Calculated properties

monoclinic Ti$_3$SbN [C2/m, #12]
functional: r²SCAN
average interband ε₂ between 800 and 2500 nm: 37

Mn2Ge [P63/mmc], spins ferromagnetic
functional: WC
magnetization M: 1.32 Bohr magnetons per atom

tetragonal Sr$_2$Pt$_3$AgAs$_4$ [P$\bar{4}$m2, #115]
functional: r²SCAN
formation enthalpy: -0.79 eV per atom

thortveitite (Sc2Si2O7) [C2/m]
functional: r2SCAN+rVV10
V/N: 11.4 Å³ per atom
measured: volume = 11.47 Å³/atom (diffraction)

Tb2Ru3Ge5 [Ibam]
functional: r²SCAN
real part ε$_1$ of the complex permittivity for 633 nm light: 10
ε$_2$ at 633 nm: 16

cubic LaS(100)/orthorhombic Bi$_2$SiO$_5$(110) junction
functional: r2SCAN+rVV10
shortest interatomic distance across the interface: 2.23 angstrom
interfacial dipole: -0.0357 eV

hexagonal La$_3$NiPt$_2$In$_3$ [P$\bar{6}$2m, #189]
functional: PBEsol+SOC
room-temperature resistivity: 76.0 uOhm cm

tetragonal CrO$_2$(110)/cubic BP(110)
functional: r2SCAN+rVV10 with HSE06 band edges
remark: this method failed a lab check: a barrier's change between two metals on one substrate
φ$_{Bn}$: 1.10 eV
φ$_{Bp}$: 0.85 eV